Simulation summary

Al$_{6}$Ni$_{3}$Co$_{2}$Rh in Amm2 by PBEsol+DMFT → highest long-lived on-site d-electron moment in the paramagnetic (PM) phase 0.206 μ_B, maximum instantaneous local moment of a d shell 1.334 μ_B
Fe$_{3}$NiSr$_{4}$O$_{12}$ in Im-3m by r2SCAN+U → density of states at the Fermi level 0.22 per eV per atom
SnNiPtSc in F-43m, (110) slab, 9.0 Å film by DFT-r2SCAN → mean distance to the closest neighbouring atom 2.603 Å, slab thickness between the outermost nuclei 7.137 Å, shortest interatomic distance 2.470 Å
CClN in I4mm by DFT (LDA) → cell volume per atom 21.0 Å³ per atom [observed: CClN (Pmmn): volume 21.63 Å³/atom (diffraction)]
YCrB4 in Pbam by Boltzmann equation in r2SCAN (remark: without scattering by electrons or spins) → κ$_{ph}$ anisotropy ratio (max/min, 300 K, r2SCAN-BTE) 1.26, lattice thermal conductivity along the least conductive direction at room temperature (r2SCAN) 46.5 W/(m·K), average κ$_{L}$ at room temperature (BTE, r2SCAN) 51.47 W/(m·K)
Mn$_{2}$SeBr$_{2}$ in R-3m by r2SCAN+rVV10 shifted to the HSE06 gap → long-wavelength refractive index 2.23, electronic contribution to the dielectric constant 4.96, optical constant n at 589 nm 2.32, double refraction at long wavelengths 0.069, birefringence (λ = 589 nm) 0.092, Abbe number 18 [observed: Mn2SeBr2 (high-temperature phase): refractive index 1.68 (at 589 nm, brownish form after heating to 100 C)]
C$_{49}$-TiSi$_{2}$/Si(100) interface, with Ca segregation by DFT-r2SCAN → interfacial energy 1.34 J/m2
CuNi$_{2}$Mn in I-4m2 by DFT-r2SCAN → minimum manganese–nickel bond distance d$_{min}$ 2.50 Å, minimum nickel–copper bond distance d$_{min}$ 2.50 Å
Sn$_{3}$Cl$_{2}$Br$_{4}$ in P-3m1 by rVV10 → cell volume per atom 32.8 Å³ per atom
Pnma BaCu$_{2}$S$_{2}$(100) with a Fm-3m Ag(110) overlayer, fit 3 by r2SCAN+rVV10 (remark: this method failed a lab check: work of separation) → W$_{sep}$ 1.71 J/m2
GdAuAs2 in Pnma by DFT-r2SCAN → magnetic moment 0.00 μB/atom
SnMn$_{3}$Nb$_{2}$ in R-3m by r2SCAN+rVV10 → formation energy 0.00 eV atom⁻¹
Ta$_{3}$Sc$_{2}$C$_{4}$ in C2/m by DFT-r2SCAN → worst-axis resistivity scaling figure of merit ρ$_{0}$ × λ 28.8 ×10⁻¹⁶ Ω m²
In$_{5}$Ni$_{2}$Y$_{4}$ in P2/m by DFT-r2SCAN → plasma frequency ω$_{p}$ 3.91 eV, √⟨v_F²⟩ 4.74 ×10⁵ m/s, figure of merit ρ$_{0λ}$ 16.7 ×10⁻¹⁶ Ω m², smallest intraband plasma frequency 2.90 eV, plasma frequency along the direction where it is highest 5.33 eV, product of bulk resistivity and mean free path (ρ$_{0λ}$) along the optimal axis 9.39 ×10⁻¹⁶ Ω m²
TiAl on InGaAs2(110) by r2SCAN with HSE06 band edges (remark: this method failed a lab check: a barrier's change between two contacts on one III–V crystal; this method failed a lab check: a barrier's change between two nitrides or other such compounds on Si or Ge) → hole injection barrier 0.63 eV
tetragonal SrHfO3 in I4/mcm, +1.5% biaxial strain in the (100) plane by DFT-PBEsol → lowest optical phonon frequency at Γ (imaginary shown as negative) -71.96 cm⁻¹, average high-frequency dielectric constant 4.488, direction-averaged n(0) 2.119